First-principles data

formula & symmetry & case & method & remark & result & experiment \\
\hline
bct indium metal & - & Si in dilute solid solution & r2SCAN & it replaces In & heat of solution from its element 1.31 eV; heat of solution at saturation 1.31 eV; change of volume -7.8 Å³ per solute atom & - \\
Cl$_5$Hg$_2$Na & P1 & - & r²SCAN+rVV10 & - & distance to the next valence band 0.52 eV & - \\
Sc2MnSn2 & C2/m & - & r2SCAN & - & resistivity times mean free path along worst axis 83.7 ×10⁻¹⁶ Ω m² & - \\
CuHgSe$_2$ & P3m1 & - & PET-OMAD-S (machine-learned potential) & without LO-TO splitting & highest zone-center phonon frequency 202 cm⁻¹ & - \\
Cd$_7$CuHg$_8$O$_{16}$ & C2/m & - & HSE06 & the magnetic order is undecided & largest atomic moment 0.77 μB; magnetisation 0.00 T & - \\
GeMg$_2$N$_4$Sn & Pmn2$_1$ & - & r2SCAN & - & elastic constant (C11) 292 GPa; elastic constant (C12) 93.9 GPa; elastic constant (C13) 77.1 GPa; elastic constant (C22) 260 GPa; elastic constant (C23) 89.7 GPa; elastic constant (C33) 260 GPa & - \\
MgSnP2 & I-42d & - & r²SCAN, from the elastic constants & - & longitudinal sound speed of a polycrystal 5.48 km/s; shear sound speed of a polycrystal 2.94 km/s; Debye temperature from the elastic constants 331 K & - \\
Au$_2$HPS$_4$ & P1 & - & r2SCAN & - & lowest optical phonon at the zone centre (negative if imaginary) 45.21 cm⁻¹; mean electronic relative permittivity 4.827; long-wavelength refractive index (mean over directions) 2.197 & - \\
Li2TiF6 & P42/mnm & - & r²SCAN+rVV10 & - & volume 10.3 Å³ per atom & volume = 10.64 Å³/atom (diffraction) \\
FeTe6O13 & P-1 & - & r²SCAN+U & - & sizes of spin moments (with spin-orbit coupling, Fe) 3.48 μB & - \\
AuBi$_8$Ir$_3$ & R$\bar{3}$ & - & r²SCAN+rVV10 & - & shear modulus 27 GPa; Young's modulus 74 GPa & - \\
Sr6HoSc(BO3)6 & R-3 & - & r2SCAN & - & electron Frohlich coupling 6.23; mean longitudinal polar phonon 56 meV & - \\
AlGaTa & Cmcm & - & r2SCAN & - & volume 16.0 Å³ per atom & - \\
AgCl$_8$Cu$_2$Zr & P$\bar{1}$ & - & r²SCAN+rVV10 & - & mean electron effective mass 9.40 electron masses & - \\
HfSe$_6$Zr & Pm & - & r2SCAN & - & r2SCAN gap without the coupling 0.58 eV & - \\
B$_4$Ca$_2$Co$_4$NO & Cmmm & uniaxial strain ε = -2.4% along [100] & PBEsol+DMFT & - & largest lasting moment of a d shell in the paramagnet 0.184 μB; largest instantaneous moment of a d shell 1.407 μB; mass enhancement of the quasiparticles 1.440 & - \\
Os on GaN(000-1) & - & - & r2SCAN & - & interface energy 2.89 J/m² & - \\
brannerite-type CuV2O6 & C2/m & (111) surface & r²SCAN+U+rVV10 & - & surface energy 0.81 J/m² & - \\
ScZrRu & Cmcm & - & r2SCAN & - & mean Bader basin volume (Sc) 11.2 Å³; mean Bader basin volume (Zr) 19.7 Å³; mean Bader basin volume (Ru) 26.4 Å³ & - \\
platinum digermanide & Pnnm & calculated at 600 K & r2SCAN & - & median speed (heat carriers along the best direction) 2.0 km/s; median lifetime (heat carriers along the best direction) 13 ps & - \\
AuHf$_4$Pt$_3$ & Pm & - & r2SCAN & - & nearest neighbours (Hf–Pt) 2.71 Å; nearest neighbours (Hf–Au) 2.79 Å & - \\
Al$_3$Co & Pnma & - & r2SCAN & - & states at the Fermi level per eV per atom of its element (Co 3d) 0.39; states at the Fermi level per eV per atom of its element (Al 3p) 0.15 & - \\
FeIr$_2$Rh$_2$ & Immm & - & r²SCAN + spin-orbit coupling & - & orbital moments (spins along [0.81 0 1], Fe) 0.112 μB; orbital moments (spins along [0.81 0 1], Rh) -0.005 μB; orbital moments (spins along b, Fe) 0.090 μB; orbital moments (spins along b, Ir) -0.001 μB & - \\
I4/mmm TiAl3(001) on F-43m GaSb(100) & - & - & r²SCAN+rVV10 & - & shortest distance across 2.64 Å & - \\
GaGe$_2$Sb & I$\bar{4}$2d & - & optB88-vdW & - & density of states within about 0.2 eV of the Fermi level 0.038 states/eV per atom & - \\
BaO$_3$Sc & Pm$\bar{3}$m & - & r2SCAN & - & bulk modulus 127 GPa & - \\
AlAu$_5$Mg$_2$ & Pbam & - & r2SCAN & - & states at the Fermi level 0.25 per eV per atom & - \\
CoSnTa2O8 & Immm & - & HSE06, on the structure from r²SCAN+U, of the electrons alone, at long wavelengths & - & refractive index 2.115; birefringence 0.246 & - \\
F-43m BP(110) on Cmcm BaZnOS(110) & - & - & r²SCAN+rVV10 with HSE06 band edges & - & valence offset (film less substrate) 1.40 eV; conduction offset (film less substrate) -0.03 eV & - \\
GaIn$_2$Se$_2$Te & P3m1 & uniaxial strain ε = -0.8% along [11$\bar{2}$0] & rVV10 & without LO-TO splitting & highest zone-center phonon frequency 239 cm⁻¹ & - \\
AlN(10$\bar{1}$0) deposited on YAlO$_3$(110) & - & - & r²SCAN+rVV10 & - & work of separation 2.55 J/m²; shortest distance across 1.79 Å; interface dipole 0.376 eV & - \\
SrYPd2Al4 & Amm2 & - & r2SCAN & - & states at the Fermi level 0.49 per eV per atom & - \\